composition & method & unit-cell volume [Å³] \\
\hline
EuPdPb (Pnma, Z = 4, Guinier powder X-ray diffraction) & experiment & 296.1 \\
ReH8C4Cl4O2 (C2/c, Z = 8, 193 K, diffraction) & experiment & 2034 \\
CsPb2Cl5 (I4/mcm, 32 atoms per cell, 223 K, diffraction) & experiment & 966 \\
Hf2Rh (Ti2Ni type, Fd-3m, 96 atoms per cell) & experiment & 1873 \\
MgF2 (P42/mnm, 6 atoms per cell, diffraction) & experiment & 64.41 \\
C7H9 (P21/c, Z = 4, diffraction) & experiment & 553.8 \\
GdH2 (fluorite type, Fm-3m, 12 atoms per cell) & experiment & 148.6 \\
PtBi (NiAs type, P63/mmc, Z = 2) & experiment & 88.52 \\